compound & symmetry & case & method & remark & result & experiment \\
\hline
As$_{4}$CsF$_{13}$ & I$\bar{4}$, tetragonal & negative charge carriers (e⁻) & HSE06 with spin–orbit coupling & - & maximum power factor divided by relaxation time at 300 K 8.8 ×10¹⁰ W/(m K² s); maximum power factor divided by relaxation time at 600 K 13 ×10¹⁰ W/(m K² s); maximum power factor divided by relaxation time at 900 K 12 ×10¹⁰ W/(m K² s) & - \\
Ga$_{4}$Pt$_{3}$TiY$_{2}$ & P$\bar{4}$m2, tetragonal & - & r2SCAN & - & Fermi-level DOS including spin-orbit effects 0.63 per eV per atom & - \\
A15 AuV$_{3}$ & Pm$\bar{3}$n, cubic & +1.5% biaxial strain in the (111) plane & PET-MAD-S 1.6 (machine-learned potential) & - & energy relative to the unstrained structure 3.774 meV atom⁻¹; average of the two in-plane principal stresses (tension taken as positive) 2.804 GPa & - \\
orthorhombic neodymium orthoferrite & - & - & r2SCAN+U & without LO-TO splitting & highest phonon wavenumber at q = 0 (without LO–TO splitting) 659 cm^-1 & highest zone-centre phonon = 647.5 cm⁻¹ (single crystal, 300 K, polarized Raman) \\
CuMoF6 & I4/mmm & - & r2SCAN+U & - & V/N 15.6 Å^3/atom & - \\
MoN$_{4}$TiZn$_{2}$ & P6$_{3}$/mmc, hexagonal & - & r2SCAN & - & magnetization M 0.00 μB/atom & - \\
CuNb2O6 & Pbcn & - & r2SCAN & - & calculated min. direct gap 1.46 eV & - \\
BiSn & P4/nmm, tetragonal & - & r2SCAN+rVV10 & - & unscreened free-carrier plasma energy ħω_p 5.89 eV; lowest bare plasma energy over all polarisations 3.92 eV; lowest plasmon energy 13.28 eV; negative of the ratio of the real to the imaginary part of the permittivity at 633 nm 0.30; absorptance averaged over the solar spectrum in the opaque limit 36 %; VLT (10 nm film) 15 % & - \\
AlGaTe$_{4}$Zn & I$\bar{4}$, tetragonal & at 300 K & r2SCAN+rVV10 & - & median phonon MFP for thermal transport 92 nm; median heat-carrier speed 1.8 km/s; τ$_{median}$ of heat-conducting phonons 47 ps & - \\
h-BN & P63/mmc & N on B's site next to interstitial H & r2SCAN & - & E$_{b}$ (> 0 is attractive) for N$_\text{B}^{×}$ + H$_\text{i}^{•}$ ⇌ (N$_\text{B}$–H$_\text{i}$)$^{•}$ 1.36 eV; E$_{b}$ (> 0 is attractive) for N$_\text{B}^{×}$ + H$_\text{i}^{×}$ ⇌ (N$_\text{B}$–H$_\text{i}$)$^{×}$ 2.50 eV & - \\
KBiTc2O6 & Pmn21 & - & HSE06 & - & calculated bandgap 2.35 eV & - \\
junction between In$_{0.375}$Ga$_{0.625}$As and In$_{0.5}$Al$_{0.5}$As$_{0.5}$P$_{0.5}$ (substrate: In$_{0.375}$Ga$_{0.625}$As(001)) & - & - & HSE06 with spin–orbit coupling & - & barrier height for electrons going from the first layer to the second layer 0.705 eV; barrier height for holes going from the first layer to the second layer 0.466 eV; calculated bandgap of the first layer 0.743 eV; calculated bandgap of the second layer 1.91 eV & - \\
BIn$_{2}$O$_{12}$P$_{3}$ & P6$_{3}$/m, hexagonal & on the r2SCAN structure & DD-r2SCANH with spin-orbit coupling & - & calculated bandgap 8.37 eV & - \\
AlBF$_{4}$S & P2$_{1}$/c, monoclinic & - & r2SCAN+rVV10 & - & theoretical density 2.87 g/cm3; decomposition energy ΔE$_{d}$ (compound minus competing phases) 121 meV atom⁻¹; cohesive energy 5.19 eV per atom & - \\
NbRhGa & P63/mmc & - & r2SCAN & - & unscreened free-carrier plasma energy ħω_p 5.17 eV; lowest bare plasma energy over all polarisations 4.12 eV; lowest plasmon energy 20.90 eV; negative of the ratio of the real to the imaginary part of the permittivity at 633 nm 0.08; absorptance averaged over the solar spectrum in the opaque limit 38 %; VLT (10 nm film) 16 % & - \\
NiPd$_{6}$Ti & P4/mmm, tetragonal & - & r2SCAN & - & number of electrons in occupied 3d states per Ti atom 2.6; occupied Ti 3d band center relative to the Fermi level -2.57 eV; number of electrons in occupied 3d states per Ni atom 8.6; occupied Ni 3d band center relative to the Fermi level -2.47 eV; number of electrons in occupied 4d states per Pd atom 9.3; occupied Pd 4d band center relative to the Fermi level -2.95 eV & - \\